## TlBiCr2O8 in #147
r2SCAN meta-GGA results
calculated least direct gap: 2.40 eV
calculated band gap with spin-orbit coupling: 2.11 eV

## C8H19ClGaN in P-1
HSE06 hybrid DFT results
calculated least direct gap: 5.97 eV
calculated band gap with spin-orbit coupling: 5.97 eV

## ordered Ga0.75Al0.25N in #8
HSE06 hybrid DFT results
calculated least direct gap: 3.73 eV
experiment: Ga0.75Al0.25N (alloy, P63mc): band gap = 3.95 eV (film, 106 nm, 300 K, spectroscopic ellipsometry)

## RbNa2VS4 in #121
r2SCAN+rVV10 results
calculated least direct gap: 1.62 eV

## Li3MnAsO6 in #5
HSE06 hybrid DFT results
calculated least direct gap: 4.45 eV

## Fr4TlBr5 in #79
HSE06 hybrid DFT results
calculated least direct gap: 4.77 eV
calculated band gap with spin-orbit coupling: 4.41 eV
calculated least direct gap with spin-orbit coupling: 4.41 eV

## Ca2PtH4 in #59
HSE06 hybrid DFT results
calculated least direct gap: 1.78 eV
calculated band gap with spin-orbit coupling: 1.56 eV
calculated least direct gap with spin-orbit coupling: 1.77 eV

## Ni(N2H4)3(NO3)2 in #165
HSE06 hybrid DFT results
calculated least direct gap: 4.43 eV

## SiS2 in #14
HSE06 hybrid DFT results
calculated least direct gap: 4.35 eV

## AuInO2 in R-3m
HSE06 hybrid DFT results
calculated least direct gap: 2.47 eV
calculated band gap with spin-orbit coupling: 0.95 eV
calculated least direct gap with spin-orbit coupling: 2.27 eV

## Cr3Sb5O16 in #15
r2SCAN+U results
calculated least direct gap: 2.72 eV

## C13H11N3OS in P-1
HSE06 hybrid DFT results
calculated least direct gap: 3.79 eV
calculated band gap with spin-orbit coupling: 3.73 eV

## Na3Ce2NpN6 in #12
HSE06 hybrid DFT results
calculated least direct gap: 2.46 eV
calculated band gap with spin-orbit coupling: 2.16 eV
calculated least direct gap with spin-orbit coupling: 2.18 eV

## Ba5P2OS in #36
HSE06 hybrid DFT results
calculated least direct gap: 1.25 eV
calculated band gap with spin-orbit coupling: 1.25 eV

## SrCa2PbCl8 in #10
HSE06 hybrid DFT results
calculated least direct gap: 5.53 eV
calculated band gap with spin-orbit coupling: 4.52 eV
calculated least direct gap with spin-orbit coupling: 4.59 eV

## RaCl4 in C2/m
HSE06 hybrid DFT results
calculated least direct gap: 3.90 eV
calculated band gap with spin-orbit coupling: 3.79 eV
calculated least direct gap with spin-orbit coupling: 3.90 eV

## C15H14N2O2S in #2
r2SCAN+rVV10 results
calculated least direct gap: 2.39 eV

## PdP4F12 in #217
HSE06 hybrid DFT results
calculated least direct gap: 5.99 eV
calculated band gap with spin-orbit coupling: 5.98 eV

## C11H10BrN3O in #2
HSE06 hybrid DFT results
calculated least direct gap: 4.35 eV
calculated band gap with spin-orbit coupling: 4.34 eV

## RbPaSnS4 in Imma
HSE06 hybrid DFT results
calculated least direct gap: 1.64 eV
calculated band gap with spin-orbit coupling: 1.34 eV
calculated least direct gap with spin-orbit coupling: 1.45 eV

## NdAuO3 in #57
HSE06 hybrid DFT results
remark: 4f levels left out
calculated least direct gap: 3.59 eV
calculated band gap with spin-orbit coupling: 3.53 eV
calculated least direct gap with spin-orbit coupling: 3.53 eV

## RbK2CeF8 in #119
HSE06 hybrid DFT results
calculated least direct gap: 0.42 eV

## Rb2BiF7 in C2/c
r2SCAN meta-GGA results
calculated least direct gap: 2.90 eV
calculated band gap with spin-orbit coupling: 2.94 eV

## K3NiPd3O8 in #12
r2SCAN+U results
calculated least direct gap: 1.03 eV